Simulation summary

r2SCAN gives rhombohedral CdIn4P4S in R3m a lattice contribution to the thermal conductivity along a at room temperature (Boltzmann transport, r2SCAN functional) of 22.66 W m-1 K-1, a BTE-calculated b-direction phonon thermal conductivity κph at room temperature in r2SCAN of 22.66 W m-1 K-1, a κL,c(300 K) from DFT (r2SCAN) + phonon BTE of 17.17 W m-1 K-1, a phonon mean free path at 50% cumulative lattice thermal conductivity at room temperature (BTE, r2SCAN) of 194.3 nm, an isotropic average of the lattice thermal conductivity tensor at room temperature without isotopic disorder (phonon Boltzmann equation, r2SCAN meta-GGA) of 21.30 W m-1 K-1 and a relative weight of four-phonon processes in the scattering of heat-conducting phonons at room temperature (r2SCAN Boltzmann transport) of 23.1 %.

r2SCAN+rVV10 gives rhombohedral SbSiTe3 in R-3 a lattice contribution to the thermal conductivity along a at room temperature (Boltzmann transport, r2SCAN functional) of 2.64 W m-1 K-1, a BTE-calculated b-direction phonon thermal conductivity κph at room temperature in r2SCAN of 2.64 W m-1 K-1, a κL,c(300 K) from DFT (r2SCAN) + phonon BTE of 0.74 W m-1 K-1, a phonon mean free path at 50% cumulative lattice thermal conductivity at room temperature (BTE, r2SCAN) of 34.1 nm, an isotropic average of the lattice thermal conductivity tensor at room temperature without isotopic disorder (phonon Boltzmann equation, r2SCAN meta-GGA) of 2.02 W m-1 K-1 and a relative weight of four-phonon processes in the scattering of heat-conducting phonons at room temperature (r2SCAN Boltzmann transport) of 7.3 %. As measured, SbSiTe3 (R-3) has a thermal conductivity of 1 W/(m K) (polycrystal, 310 K, less the electrons' part).

r2SCAN+rVV10 gives monoclinic Cd2ZnTe3 in Cc a lattice contribution to the thermal conductivity along a at room temperature (Boltzmann transport, r2SCAN functional) of 4.20 W m-1 K-1, a BTE-calculated b-direction phonon thermal conductivity κph at room temperature in r2SCAN of 3.79 W m-1 K-1, a κL,c(300 K) from DFT (r2SCAN) + phonon BTE of 3.83 W m-1 K-1, a phonon mean free path at 50% cumulative lattice thermal conductivity at room temperature (BTE, r2SCAN) of 156.0 nm, an isotropic average of the lattice thermal conductivity tensor at room temperature without isotopic disorder (phonon Boltzmann equation, r2SCAN meta-GGA) of 3.98 W m-1 K-1 and a relative weight of four-phonon processes in the scattering of heat-conducting phonons at room temperature (r2SCAN Boltzmann transport) of 22.5 %.

r2SCAN+rVV10 predicts that rhombohedral KYTe2 in R-3m has a lattice contribution to the thermal conductivity along a at room temperature (Boltzmann transport, r2SCAN functional) of 4.20 W m-1 K-1, a BTE-calculated b-direction phonon thermal conductivity κph at room temperature in r2SCAN of 4.20 W m-1 K-1, a κL,c(300 K) from DFT (r2SCAN) + phonon BTE of 2.42 W m-1 K-1, a phonon mean free path at 50% cumulative lattice thermal conductivity at room temperature (BTE, r2SCAN) of 19.2 nm, an isotropic average of the lattice thermal conductivity tensor at room temperature without isotopic disorder (phonon Boltzmann equation, r2SCAN meta-GGA) of 3.68 W m-1 K-1 and a relative weight of four-phonon processes in the scattering of heat-conducting phonons at room temperature (r2SCAN Boltzmann transport) of 11.2 %.

r2SCAN predicts that Cs3GeTe3 in C2/c has a lattice contribution to the thermal conductivity along a at room temperature (Boltzmann transport, r2SCAN functional) of 0.28 W m-1 K-1, a BTE-calculated b-direction phonon thermal conductivity κph at room temperature in r2SCAN of 0.17 W m-1 K-1, a κL,c(300 K) from DFT (r2SCAN) + phonon BTE of 0.22 W m-1 K-1, a phonon mean free path at 50% cumulative lattice thermal conductivity at room temperature (BTE, r2SCAN) of 4.7 nm, an isotropic average of the lattice thermal conductivity tensor at room temperature without isotopic disorder (phonon Boltzmann equation, r2SCAN meta-GGA) of 0.22 W m-1 K-1 and a relative weight of four-phonon processes in the scattering of heat-conducting phonons at room temperature (r2SCAN Boltzmann transport) of 14.4 %.